Simulation summary

* FeNi (P4$_{2}$/mmc, No. 131), Pmmm initial structure: SevenNet-l3i5 (machine-learned potential) formation energy -0.09 eV per atom
* ScCoNaCl$_{6}$ (P-31c, No. 163): r²SCAN+U energy above hull 3 meV/atom, density 2.62 g/cm³
* SiC (Imm2), +1.5% biaxial strain in the (001) plane: PBEsol lowest optical phonon at the zone centre (negative if imaginary) 306.1 cm⁻¹
* LiAsF$_{6}$ (R-3, No. 148), at 300 kelvin: r2SCAN median free path (heat carriers) 8.6 nm, median speed (heat carriers) 2.0 km/s, median lifetime (heat carriers) 4.3 ps
* AgSc3As2Se2 (P-4m2): r²SCAN+SOC formation energy -1.13 eV per atom
* ReCs$_{2}$O$_{2}$F$_{4}$ (C2/m, No. 12): r2SCAN energy above hull 67 meV/atom, cohesive energy 4.54 eV/atom, density 5.45 g/cm³, formation energy with spin-orbit coupling -2.525 eV/atom
* CeSI (Pbca, No. 61): r²SCAN+rVV10 magnetisation 0.13 T
* Mg$_{2}$La (P6$_{3}$/mmc, No. 194): r2SCAN phonon energy below which half of the resistivity at 77 K lies 6.6 meV
* MnSrF$_{4}$ (I4$_{1}$/a, No. 88): r²SCAN + spin-orbit coupling magnetic anisotropy constant -0.063 MJ/m³, magnetic anisotropy energy -0.035 meV per magnetic atom
* N (P63/mmc), at 0.5 GPa: HSE06+BSE binding energy of the lowest direct exciton 5.785 eV, energy of the lowest bright exciton 7.379 eV, onset of strong absorption (10 per μm) 7.232 eV, reflectance at 589 nm 2.954 %, refractive index at 589 nm 1.415; vs expt.: N2 (solid) at ambient pressure: refractive index = 1.22 (at 488 nm, 60 K)
* ZnTb$_{2}$BaO$_{5}$ (Pnma, No. 62): r2SCAN strongest Raman line 411 cm-1, mean electronic permittivity 4.25
* RhWTaTi (P4mm, No. 99): r2SCAN plasma frequency 3.43 eV, rms Fermi velocity 3.46 ×10⁵ m/s, resistivity times mean free path 16.8 ×10⁻¹⁶ Ω m², lowest plasma frequency 2.30 eV, highest plasma frequency 3.87 eV, resistivity times mean free path along best axis 13.2 ×10⁻¹⁶ Ω m²
* C4H6LiN3O6 (P-1): r²SCAN+rVV10 volume 8.8 Å³ per atom; vs expt.: volume = 9.40 Å³/atom (293 K, diffraction)
* PdCu5Al6 (Cmmm): r2SCAN interband ε2 (0.5 eV) 75, interband ε2 (0.75 eV) 39, interband ε2 (1 eV) 38, interband ε2 (1.25 eV) 41, interband ε2 (1.5 eV) 42, interband ε2 (2 eV) 32
* AlAsO4 (I-4): r2SCAN bulk modulus 23 GPa; vs expt.: AlAsO4 (low-quartz type, P3121): bulk modulus = 36 GPa (single crystal, single-crystal X-ray diffraction in diamond-anvil cell)
* CuSc$_{8}$Te$_{3}$ (Pm, No. 6): r2SCAN formation energy -0.74 eV per atom
* HoNdB$_{2}$N$_{4}$ (R32, No. 155): r2SCAN volume 11.6 Å³ per atom
* MoNaCs$_{2}$Br$_{6}$ (Fm-3m, No. 225): r²SCAN+U+rVV10 field gradient Vzz (Cs) 0.00 ×10²¹ V/m², field gradient Vzz (Na) 0.00 ×10²¹ V/m², field gradient Vzz (Mo) 0.00 ×10²¹ V/m², field gradient Vzz (Br) 24.4 ×10²¹ V/m², field gradient's asymmetry (Br) 0.00, quadrupole coupling size (Br) 182 MHz
* antiferrodistortive TiSrO$_{3}$, hydrogen at an interstitial site: DD-RSH-CAM (remark: By its imaginary polar vibration the perfect crystal would distort at 0 K, and these numbers are for the undistorted form) transition level above valence band (+1/0) 4.31 eV, transition level below conduction band (+1/0) 0.00 eV
* Ni$_{11}$Zn$_{2}$O$_{13}$ (Immm, No. 71): HSE06 computed band gap 4.15 eV
* Ni3OF5 (P21): r²SCAN+U magnetic moment 0.00 μB per atom
* MoNbW$_{8}$ (P-1, No. 2), (001) plane strained biaxially by -4.5%: HSE12s+SOC computed band gap 0.00 eV
* AlInSc$_{2}$N$_{4}$ (C2/m, No. 12), ε_[100] = -1.6%, uniaxial: rSCAN computed smallest direct gap 2.297 eV
* NbCr$_{3}$Cu$_{2}$S$_{8}$ (Pmna, No. 53): HSE06 computed least direct gap 0.41 eV